When In0.25Ga0.75N (alloy, P63mc) is measured, the band gap is 2.55 eV (film, 105 nm, 295 K, optical transmission). At the PBE0@PBE level, ordered In0.25Ga0.75N (No. 156) ((0001) in-plane biaxial strain of +1%, no out-of-plane cell relaxation) shows a calculated lowest direct bandgap of 2.212 eV.
At the PBE+D3(BJ) level, a sheet of BiInSe3 (P21/m) (2 layers) shows a cleaving energy of 0.38 J m-2.
Experiment gives unstrained ZnS (sphalerite, F-43m) a density of 4 g/cm³ (298 K). Experiment gives unstrained ZnS (β, F-43m) a = 5.409 Å (300 K). At the DFT-PBEsol level, zinc-blende ZnS (F-43m) (-1.5% uniaxial strain along [111]) shows a cell parameter a of 5.339 Å, a mass per unit volume of 4.253 g/cm^3, a nearest-neighbor distance averaged over all atoms of 2.305 Å, a shortest Zn nearest-neighbour distance of 2.305 Å and a longest Zn–neighbour distance in the first coordination sphere of 2.314 Å.
According to VASP (PBE, one k-point), the S defect in 2e14 cm⁻³ doped Si of thickness 1.9 µm has a first defect level relative to the VBM of 0.350 eV and a depth of the last defect level below the CBM of 0.451 eV.
At the DFT (r2SCAN) level, ZrSnTe (No. 129) shows a formation energy from the elements of -0.78 eV atom⁻¹.
At the vdW-DF3-opt2 level, Zr2H2O3 (No. 166) shows a mass per unit volume of 5.05 g/cm^3 and an E_hull (compound itself excluded from the hull) of 133 meV/atom.
Experimentally, AlPO4 (phase not stated) has an optical gap of 8.1 eV. At the r2SCAN0 level, AlPO4 (Cc) shows a calculated band gap of 8.83 eV.
At the DFT (r2SCAN) level, CoFeCrS4 (No. 91) shows a magnetic moment of 0.70 μB per atom.
According to DFT (LDA), a two-dimensional crystal of ScSbSeTe2 (No. 160) (3-layer stack) has a cleaving energy of 0.36 J m-2.
At the r2SCAN+rVV10 level, TlIn2Bi2 (No. 164) shows an E_hull (compound itself excluded from the hull) of 35 meV/atom and a D(EF) of 0.33 per eV per atom.
At the r2SCAN+D4 level, AcGeTe6 (No. 8) (wavelength: 633, thickness: 10) shows a smallest principal plasma frequency ħω_p of 0.70 eV, a reflectance at 633 nm of 53 %, a plasmonic FOM (−Re ε/Im ε) at 633 nm of 0.55, a color coordinate L* of 74, an a* of 6 and a b* of 4.
At the DFT (LDA) level, zinc blende boron phosphide (biaxial ε∥ = +1.2%, (001) plane) shows a reciprocal of the direction-averaged inverse hole effective mass of 0.274 m_0.
At the hybrid DFT (HSE06) level, ScGaS3 (No. 36) shows a calculated minimum direct band gap of 2.69 eV.
At the DFT (r2SCAN) level, a neutral Nb vacancy (V_Nb) in TaNbCN (No. 156) (cell size N_atoms = 36) shows a density of states within about 0.4 eV of the Fermi energy of 0.460 states/eV per atom.
At the Boltzmann equation in r2SCAN level, RbAl2TaO6 (No. 148) (temperature: 300) shows a mean κ_lat at T = 300 K obtained by solving the phonon Boltzmann equation with r2SCAN force constants of 3.90 W/m-K.
Experiment gives LiCoO2 (R-3m) a thermal conductivity of 4 W/(m K) (polycrystal, 280 K, steady-state). At the DFT-PBEsol level, layered lithium cobalt oxide (remark: doubtful) shows a mean electronic dielectric constant ε∞ of 8.864, a direction-averaged lattice contribution to the thermal conductivity at 300 K of 29.04 W/m-K, a 300 K lattice thermal conductivity (LTC) transverse to the c axis of 39.78 W/m-K, a κph ∥ c at 300 K of 7.561 W/m-K, an isotropic average of the lattice thermal conductivity tensor at 300 K in the absence of isotopic disorder of 29.55 W/m-K and a directionally averaged long-wavelength refractive index of 2.977.
According to r2SCAN+rVV10, RbCuSb2Te4 (No. 63) has a magnetic moment of 0.00 μB per atom.
According to DFT (r2SCAN), Li2SnGeO4 (No. 5) (remark: without LO-TO splitting) has a top zone-centre optical mode of 753 cm-1.
As measured, KZnF3 (Pm-3m) has a density of 4.02 g/cm³ (perovskite) and a = 4.055 Å. At the DFT-PBEsol level, cubic potassium zinc fluoride shows a mass per unit volume of 4.012 g/cm^3, a nearest-neighbor distance averaged over all atoms of 2.197 Å, a cell parameter a of 4.058 Å and a mean bond length between the Zn site and its 6 nearest neighbours of 2.029 Å.
At the DFT (r2SCAN) level, La2AgSBr5 (No. 6) shows a formation energy from the elements of -1.92 eV atom⁻¹.
In experiments on unstrained Sc (P63/mmc), the resistivity is 70.9 μΩ cm (in the basal plane, 295 K, handbook value). In experiments on unstrained Sc (hcp, P63/mmc), the resistivity is 30 μΩ cm (along c, 298 K). According to DFT-PBEsol, hcp Sc (P63/mmc) (-3% uniaxial strain along [0001]) has a frequency of the lowest Γ-point optical mode (negative values denote imaginary frequencies) of 145.8 cm-1, a basal-plane ρe-ph at 300 K of 55.27 μΩ·cm, a 300 K lattice-scattering resistivity along c of 20.74 μΩ·cm, an electron-phonon coupling constant λ of 0.476 and an electron mean free path λ (300 K) of 2.599 nm.
At the WC level, Mo3Ag (No. 221) shows a density of states within about 0.2 eV of the Fermi energy of 0.610 states/eV per atom and a mean Fermi velocity ⟨vF⟩ of 6.284 10⁵ m/s.
At the DFT (r2SCAN) level, calcium carbide (CaC2) (No. 152) shows a magnetic moment of 0.00 μB per atom.
At the DFT (r2SCAN) level, KPHF5 (No. 129) shows a mass per unit volume of 2.31 g/cm^3, an E_hull (compound itself excluded from the hull) of 18 meV/atom and a cohesive energy Ec of 3.93 eV atom⁻¹.
According to DFT-PBEsol, ordered In0.25Al0.75N (No. 156) has a volume per atom of 11.6 Å3/atom.
According to PET-MAD-S 1.6 (machine-learned potential), Ca12N4AsP3 (No. 6) has a formation energy from the elements of -1.26 eV atom⁻¹.
According to hybrid DFT (HSE06), CsAl2F6 (No. 166) has a calculated band gap of 5.06 eV.
According to DFT-PBEsol, LaRuSi (P4/nmm) has a calculated band gap of 0.00 eV.
According to DFT-PBEsol, LiCa2Pd3 (R-3m) has a calculated band gap of 0.00 eV.
At the AM05+SOC level, SnPb2S3 (I4/mmm) (+1.5% uniaxial strain along [001]) shows an E(ε) − E(0) of 2.222 meV/atom and an applied uniaxial stress (σ > 0 for tension) of 1.860 GPa.
According to DFT-PBE, TiMoSi (No. 156) has a volume per atom of 16.1 Å3/atom.
According to DFT-PBEsol, BaAu2 (P6/mmm) (+1% biaxial strain in the (10-10) plane) has an electrical resistivity at 300 K of 19.2 μΩ·cm.